Compound, Symmetry, System, Functional, Remark, Result, experimental value
In2TeS5, P-1, -, r2SCAN+rVV10, -, density ρ 4.43 g/cm³; ΔE vs. competing phases 28 meV/atom; cohesive energy 3.35 eV/atom, -
"GaN (111)A (F4̄3m) on SiC (111)B (F4̄3m), lattice match 3", -, -, DFT-HSE06, not checked against measurements, band offset CBM(GaN) − CBM(SiC) 0.56 eV, "the interface of SiC with GaN: conduction band offset 0.62 eV (in size, on 6H-SiC, type-II)"
CdSc₄HfAs₆O₂₄, Cm, -, DFT-r2SCAN, -, ΔHf -2.30 eV/atom, -
tetragonal diplatinum silicide, -, "lead on the silicon site (Pb_Si), 1 in 8", DFT-r2SCAN, -, cell length a 3.969 Å; cell parameter along the c axis 6.142 Å; average distance from the impurity site to the 8 nearest atoms 2.704 Å; lattice volume change on a per-atom basis 4.443 %, -
Al₃Sc₅C₄, P4/mbm, -, DFT-r2SCAN, -, ε2 at 0.5 eV excluding the intraband (Drude) term 17; ε2 at 0.75 eV excluding the intraband (Drude) term 13; ε2 at 1 eV excluding the intraband (Drude) term 13; ε2 at 1.25 eV excluding the intraband (Drude) term 11; ε2 at 1.5 eV excluding the intraband (Drude) term 11; ε2 at 2 eV excluding the intraband (Drude) term 14, -
GaNd₃O₆, Cmc2₁, -, DFT-r2SCAN, 4f levels left out, rate of change of the band gap with pressure 23.8 meV/GPa; theoretical volume deformation potential of the band gap aV -3.24 eV; theoretical direct-gap volume deformation potential aV -3.79 eV; K 136 GPa, -
Ta3VW4, Cmmm, -, DFT-PBEsol, without LO-TO splitting, highest Γ-point phonon frequency 260 cm^-1, -
orthorhombic perovskite barium metatitanate, -, "chlorine on the oxygen site (Cl_O), site 4e at 0.5 0.24 0.27", r2SCAN with HSE06 band edges, "further charges may be stable; By its imaginary polar vibration the perfect crystal would distort at 0 K, and these numbers are for the undistorted form", (+/0) thermodynamic transition level above the valence band edge 3.44 eV, -
W₄Fe₃N₈, C2/m, -, DFT-r2SCAN, -, mean Fe Bader volume 8.6 Å3; mean W Bader volume 10.5 Å3; mean N Bader volume 10.7 Å3, -
rutile tin(IV) oxide, -, germanium on the tin site (Ge_Sn), r2SCAN with HSE06 band edges, -, free-to-bound emission linewidth at 300 K (electron capture in charge state +1) 0.59 eV, -
In₂Au₉Ba, R3̄m, -, DFT-r2SCAN, -, 450 nm reflectance 55 %; 550 nm reflectance 57 %; 633 nm reflectance 57 %; 650 nm reflectance 57 %, -
hexagonal dipotassium hexafluoromanganate, -, -, r2SCAN+U, -, rate of change of the band gap with pressure 0.5 meV/GPa; theoretical volume deformation potential of the band gap aV -0.01 eV; theoretical direct-gap volume deformation potential aV -0.01 eV; slope of ln(magnetic moment) vs. ln(volume) 0.03; K 29.0 GPa, -
stannite copper magnesium tin sulfide, -, hydrogen at an interstitial site (Hᵢ), r2SCAN with HSE06 band edges, -, (+/−) thermodynamic transition level above the valence band edge 1.14 eV; (+/−) thermodynamic transition level below the conduction band edge 0.34 eV, -
Fe₂La₂O₃S₂, I4/mmm, at 300 K, DFT-r2SCAN, -, phonon thermal conductivity 3.8 W m⁻¹ K⁻¹; lattice contribution to thermal conductivity in the isotopically pure limit 3.8 W m⁻¹ K⁻¹; lattice thermal conductivity including grain-boundary scattering (100 nm grains) 3.0 W m⁻¹ K⁻¹; thermal diffusivity due to phonons 1.7 mm²/s; constant-volume heat capacity 2.25 MJ/(m³ K); specific-heat-weighted anharmonic phonon linewidth in percent of frequency 4.8, -
AlCdGeAs₃, P4̄, -, r2SCAN+rVV10, -, magnetic moment per atom 0.00 μ_B/atom, -
LaSeO, I4/mmm, -, PET-OMAD-S+D3(BJ) (machine-learned potential), -, C44 8.69 GPa; Voigt-Reuss-Hill Poisson ratio ν_VRH 0.312, -
h-ZrRuP, P-62m, -, DFT-r2SCAN, -, cell length a 6.448 Å; cell parameter along the c axis 3.806 Å; density ρ 8.116 g/cm³; nearest-neighbor distance averaged over all atoms 2.545 Å, "a = 6.459, c = 3.778 Å (powder X-ray diffraction)"
IrScCaO₆(101̄0) surface, P3̄1c, "terminated by Sc (out of ScIrO₂), with 2 O, IrO₂ (out of ScIrO₂) and 2 O beneath", DFT-r2SCAN, -, electron work function 5.31 eV, -
InPt₂La, P6₃/mmc, -, DFT-r2SCAN, -, "plasma energy ħω_p 4.67 eV; r.m.s. Fermi speed 6.21 ×10⁵ m/s; ρλ 15.4 ×10⁻¹⁶ Ω m²; minimum plasma frequency 3.93 eV; ωp,max 5.00 eV; ρλ along the most favorable axis 13.7 ×10⁻¹⁶ Ω m²", -
Mn3Nb6O11, P-3m1, -, r2SCAN+U, -, density-of-states mass of conduction electrons 3.1 m₀; conduction band effective density of states Nc at 300 K 1.4e+20 cm^-3; energy distance to the next-lowest conduction band with the same spin orientation 0.01 eV; effective mass of a hole (m*h) 2.7 m₀; hole DOS mass mdh 4.2 m₀; valence band effective density of states Nv at 300 K 2.2e+20 cm^-3, -
Ag₄Au₃, Immm, +1.2% uniaxial strain along [010], DFT-PBEsol, -, density of electronic states g(E) within roughly 0.2 eV on either side of the Fermi level 0.240 states/eV per atom; elastic strain energy 0.474 meV/atom; uniaxial stress σ (positive in tension) 0.782 GPa, -
LaNiRu2Ga4, R-3m, -, DFT-r2SCAN, -, ε2 at 0.5 eV excluding the intraband (Drude) term 55; ε2 at 0.75 eV excluding the intraband (Drude) term 34; ε2 at 1 eV excluding the intraband (Drude) term 30; ε2 at 1.25 eV excluding the intraband (Drude) term 25; ε2 at 1.5 eV excluding the intraband (Drude) term 22; ε2 at 2 eV excluding the intraband (Drude) term 15, -
Zr₅H₈, I4/m, -, DFT-r2SCAN, -, D(EF) 0.24 per eV per atom, -
Al₄CaSrO₈, Imm2, "neutral native aluminum interstitial (Alᵢ), 42-atom cell, from the pure elements", DFT-PBEsol, -, ΔEf 3.93 eV, -
orthorhombic SiP, Cmc21, -, r2SCANh, -, theoretical bandgap energy 2.17 eV, band gap 1.71 eV
Ga₃Au₄Ca₂Ge, P4̄m2, -, DFT-r2SCAN, -, DOS at EF with SOC 0.37 per eV per atom, -
TaNiSr₂O₆, Fm3̄m, -, DFT-PBEsol, -, wavenumber of the lowest-lying optical phonon at the Brillouin zone centre (negative if imaginary) -80.38 cm^-1; reflectivity at 589 nm 14.55 %; n(589 nm) 2.140; n(193 nm) 1.443, -
In7AlSb8, F-43m, -, r2SCAN+rVV10, -, bulk modulus B0 47 GPa, -
Ga₃CoY₃Ge₂, P6̄2m, -, DFT-r2SCAN, -, slope of ln(magnetic moment) vs. ln(volume) 12.4; K 86.3 GPa, -
C2H14N2O6P2, P21/c, -, r2SCAN+rVV10, -, energy offset between the first and second valence bands 0.00 eV, -
hcp copper, -, "substitutional indium dopant (In_Cu), under +1.5% of biaxial strain in the (0001) plane, 1 in 36", DFT (LDA), doubtful, density of electronic states g(E) within roughly 0.4 eV on either side of the Fermi level 0.317 states/eV per atom, -
MgTiWP₃O₁₂, Cc, -, r2SCAN+U, -, phonon free energy at 50 K 91 meV/atom; phonon free energy at 100 K 90 meV/atom; phonon free energy at 200 K 82 meV/atom; phonon free energy at 298 K 69 meV/atom; phonon free energy at 600 K -5 meV/atom; phonon free energy at 1000 K -153 meV/atom, -